Computed values

the niobium vanadium oxide Nb12VO12 (Im-3m, no. 229) was studied in r2SCAN (remark: the magnetic order is undecided), where its largest atomic moment equals 0.35 μB, its magnetisation equals 0.00 T, its size of the spin polarisation at Fermi level equals 3 % and its lead of parallel spins over the best other order equals 0.0 meV per magnetic atom.

InS (Fm-3m) was studied in SG4, where its volume equals 21.6 Å³/atom. In the lab, InS (Pnnm) shows a volume of 23.29 Å³/atom (diffraction).